According to DFT-HSE06, Bi$_{3}$LaS$_{6}$ [No. 31] has a theoretical minimum direct band gap of 2.11 eV.
At the DFT-HSE06 level, ordered K$_{0.5}$Na$_{0.5}$AuH$_{3}$ [No. 83] shows a theoretical energy band gap of 2.93 eV.
According to DFT-PBEsol, face-centered cubic palladium (at 6 GPa) has a cell volume per atom of 14.2 A^3/atom. When Pd (Fm-3m) at ambient pressure is measured, the volume is 14.75 Å³/atom (diffraction).
At the DFT (LDA) level, 2H-SnS2 [P-3m1] shows a theoretical energy band gap of 0.99 eV. As measured, it has a band gap of 2.1 eV (n-type).
According to DFT-r2SCAN, GaAgTl$_{2}$F$_{6}$ [No. 225] has a cell volume per atom of 15.9 A^3/atom.
According to DFT-r2SCAN, Ni2AsO6 [P312] has a crystal density of 5.76 g/cm3, a signed distance to the hull of all other phases (positive above) of 70 meV atom⁻¹, a cohesive energy of 4.29 eV atom⁻¹ and a Fermi-level density of states of 0.35 per eV per atom.
According to DFT-PBE, CsAu (cesium auride) [No. 221] (-3.6% uniaxial strain along [001], other dimensions held) (remark: doubtful) has a m$_{e}$* of 0.22 m_e.
According to DFT-r2SCAN, Sn$_{3}$Y [No. 221] (on the lattice of YIn3) has a lowest ω$_{opt}$(Γ) (< 0 if imaginary) of 73.16 cm^-1, a λ$_{ep}$ of 1.039 and a conduction-electron mean free path at room temperature of 4.634 nm.